monoclinic manganese(II) chromate (P2_1/c); HSE06; volume per atom 9.2 Å³/atom; vs measured: MnCrO4 (Cmcm): volume = 12.84 Å³/atom (298 K, diffraction)
cubic tantalum(II) oxide (Pm-3m); PET-OMAD-S (machine-learned potential); volume per atom 12.2 Å³/atom; vs measured: TaO (Fm-3m): volume = 10.81 Å³/atom (diffraction)
B2 GaRu (Pm-3m); PBEsol; volume per atom 13.4 Å³/atom; vs measured: volume = 13.64 Å³/atom (diffraction)
cubic ordered Zr0.5Ti0.5Co (Fm-3m), non-spin-polarized; r2SCAN; volume per atom 14.3 Å³/atom
rhombohedral barium fluorogermanate (R-3m); r2SCAN; volume per atom 13.8 Å³/atom; vs measured: volume = 13.63 Å³/atom (diffraction)
hexagonal P1 Pt1 Sc1 (P6_3mc); r2SCAN+rVV10; volume per atom 16.8 Å³/atom
orthorhombic Ca2 Hg1 Sr1 (Cmcm); r2SCAN; volume per atom 38.1 Å³/atom
cubic ordered Na1.5Li0.5O (Pn-3m); LDA; volume per atom 12.2 Å³/atom
SrOsCdH6 (F-43m); r2SCAN; volume per atom 10.6 Å³/atom
cubic F2 Hg3 S2 (I2_13); HSE06+D3; volume per atom 19.0 Å³/atom; vs measured: volume = 19.26 Å³/atom (diffraction)
tetragonal Co4 Pa3 Sn4 Th1 (I-42m); PBEsol; volume per atom 21.2 Å³/atom
monoclinic Nb5 W1 (P2/m); r2SCAN; volume per atom 17.6 Å³/atom